Simulation summary

beta-Sr2SiO4 was studied in r2SCAN, where its bulk modulus B equals 92 GPa. Within r2SCAN, Ba2 C2 Rh1 (P-3m1, no. 164) is found to have a bulk modulus B of 62 GPa. Within r²SCAN+rVV10, C15H11ClO2 (P-1, no. 2) is found to have a bulk modulus B of 15 GPa. Measurements on AlO(OH) (Pnma) find a bulk modulus of 145.3 GPa (ultrasonics by Haussühl). diaspore (AlO(OH)) (Pnma, no. 62) was studied in LAK, where its bulk modulus B equals 153 GPa. Measurements on In (I4/mmm) find a bulk modulus of 42 GPa. Within PBEsol, hcp In is found to have a bulk modulus B of 44 GPa. Within r²SCAN+rVV10, C9H25NOPbSi2 (P-1, no. 2) is found to have a bulk modulus B of 9 GPa. Ga9Ge2BiAs6 (Imm2) was studied in r2SCAN, where its bulk modulus B equals 64 GPa. Ag1 Al4 O7 (C2/m, no. 12) was studied in r2SCAN, where its bulk modulus B equals 168 GPa. Within r2SCAN, CeSi2O6 (P-31m) is found to have a bulk modulus B of 221 GPa. Within r2SCAN, Cu2CdGeSe2S2 (Fmm2) is found to have a bulk modulus B of 70 GPa. Within PET-OMat-S (machine-learned potential), Bi2 Na1 Pb2 Rb1 (P3m1, no. 156) is found to have a bulk modulus B of 16 GPa. Within r2SCAN, InAlSbAs (P3m1) is found to have a bulk modulus B of 56 GPa.